Simulation summary

DFT-r2SCAN predicts that rhombohedral perovskite lanthanum aluminate has a lowest optical phonon at the zone centre (negative if imaginary) of 29.56 cm⁻¹, a mean lattice thermal conductivity at 300 K of 10.58 W/(m K), a lattice thermal conductivity across the c axis at 300 K of 9.873 W/(m K), a lattice thermal conductivity along the c axis at 300 K of 11.98 W/(m K) and a mean lattice thermal conductivity at 300 K with a single isotope of each element of 10.59 W/(m K). In experiments on it, the thermal conductivity is 0.32 W/(cm K) (single crystal, substrate at superconducting YBCO bolometer operating temperature) and the thermal conductivity is 11.5 W/(m K) (295 K, dc heated bar).